crystal  space group  system  method  cell volume per atom [Å3/atom]  measured
ZnTi4N3  P63/mmc  -  r2SCAN  11.2  -
WOs₃  Pmmn  -  HSE06  14.3  -
Sc₆RhSb₂  P6̄2m  -  r2SCAN  22.4  -
MgMnV₄O₁₂  P1  -  r2SCAN+U  10.7  -
Fe2.5V2.5SiB2  I4/mcm  random alloy  r2SCAN  10.5  -
In₂Ga₂NSb₃  R3̄m  -  HSE06  21.6  -
AgF₂  Pbcn  -  r2SCAN+rVV10  12.9  AgF2 (Pbca): volume 13.80 Å³/atom (diffraction)
CdZn₇S₅Se₃  P3m1  -  PBEsol  21.0  -
V₄Mn₃Rh  P4/mmm  -  r2SCAN  13.6  -
Sr₄CaYCu₄Co₂O₁₄  C2/m  -  r2SCAN+U  12.9  -
LaRh₂Si₂N  I4/mmm  -  r2SCAN  15.9  -
Zr₇Te  Fm3̄m  -  r2SCAN  22.6  -
Mn3N  P-6m2  -  LDA  8.8  -
SrCu₈As₄  I4/m  -  r2SCAN  16.0  -
Ca₃La₂Ge₄  P2₁/c  -  r2SCAN  26.6  -
Sc₂CuSe  P4/nmm  -  r2SCAN+rVV10  19.3  -